Computed values

r2SCAN with HSE06 band edges gives V(In) in ordered CuInSe1.5S0.5 in C2, monoclinic (remark: further charges may be stable) a N_unpaired (q = 0) of 1, a N_unpaired (q = -1) of 0.00 and a N_unpaired (q = -3) of 0.00.
DFT-r2SCAN predicts that ordered Ba0.5Ca0.5Mg in P4/mmm, tetragonal has a volume-normalised absorption cross-section of a small spherical particle in water over 400–700 nm of 32 μm²/μm³ and a volume-normalised absorption cross-section of a small spherical particle in water over 700–1350 nm of 9.3 μm²/μm³.
DFT-r2SCAN predicts that Fe6NiRh5 intermetallic in Immm, orthorhombic has a magnetization M of 2.1 Bohr magnetons per atom.
DFT-r2SCAN predicts that Ni5Rh4Ir intermetallic in C2/m, monoclinic has a ρλ along the worst axis of 10.7 ×10⁻¹⁶ Ω m² and a transport spin polarization of -13 %.
DFT-r2SCAN gives Zr2CuAs4 in P-4m2 an interband ε_2 at 0.5 eV of 20, an interband ε_2 at 0.75 eV of 23, an interband ε_2 at 1 eV of 30, an interband ε_2 at 1.25 eV of 29, an interband ε_2 at 1.5 eV of 29 and an interband ε_2 at 2 eV of 20.
DFT-r2SCAN predicts that CaScBi in P4/nmm has a largest local moment of 0.67 μB, a μ_0M of 0.00 T, an absolute spin polarisation at the Fermi level of 0.00 % and a magnetic energy difference ΔE = E_other − E_FM (lowest-energy other order) of -5 meV per magnetic atom.
DFT-r2SCAN gives Co44P25Fe16Ta15 metallic glass (remark: a learned potential made the glass) a harmonic lattice specific heat C_V at 500 K of 0.343 J/g·K and a harmonic lattice specific heat C_V at 600 K of 0.348 J/g·K.
DFT-PBEsol predicts that Al(Mn) in Ba2MnS3 (barium manganese sulfide) in Pnma, orthorhombic (25% Al doping) (remark: not the ground state; doubtful: the moment doesn't fit the electron count, so bands are partly filled on this k-mesh) has a net spin magnetization integrated over the cell of 14.4 μB and a largest single-site spin moment (m_max) of 3.954 μB.
r2SCAN+rVV10 with HSE06 band edges predicts that I-42d CdSnAs2(100) on Cmce Ba2PdF6(100) has a VBM of CdSnAs2 relative to Ba2PdF6 of 2.00 eV and a CBM of CdSnAs2 relative to Ba2PdF6 of -1.84 eV.
DFT-HSE06 gives the (100) face of GaAl3BAs5 in Imm2, orthorhombic (film thickness 7.7 Å) a surface electron affinity of 4.3 eV.
DFT-HSE06 predicts that the Be(Ga)–Hf(Ga) center in beta-gallium oxide in C2/m, monoclinic has a binding energy of the complex for Fermi level at the host's own trapped hole's level (positive if bound) of -0.20 eV, a binding energy of the complex for Fermi level in the middle of the gap (positive if bound) of 0.58 eV, a binding energy of the complex for Fermi level at the conduction band minimum (positive if bound) of 0.58 eV and a binding energy of the complex for neutral pair from neutral constituents (positive if bound) of 3.57 eV.
r2SCAN+rVV10 predicts that La6BiAs2P3 in C2/m, monoclinic has an elastic modulus c11 of 155 GPa, an elastic modulus c12 of 27.1 GPa, an elastic modulus c13 of 29.8 GPa, an elastic modulus c22 of 123 GPa, an elastic modulus c23 of 60.8 GPa and an elastic modulus c33 of 121 GPa.
r2SCAN+rVV10 predicts that the fcc Al (111)/kagome CoSn (0001) interface, coincidence cell 2 has a work of separation (WoS) of 3.69 J m-2, a shortest distance across the interface of 2.31 Å and a contact potential difference Φ(Al) − Φ(CoSn) of -0.528 eV.
DFT-r2SCAN predicts that La2RhCuGe4 (lanthanum rhodium copper germanide) in Amm2, orthorhombic has a volume per atom of 20 Å³/atom.
optB86b-vdW gives D03 Fe3Ga a unit-cell edge length a of 5.708 Å. In the lab, it shows a = 5.812 Å.
DFT-HSE06 gives Na2ThAs2 (sodium thorium arsenide) in P-3m1, trigonal ((11-20) in-plane biaxial strain of +1.2%) (remark: without LO-TO splitting) a maximum zone-center phonon frequency (no LO-TO splitting) of 194 cm-1.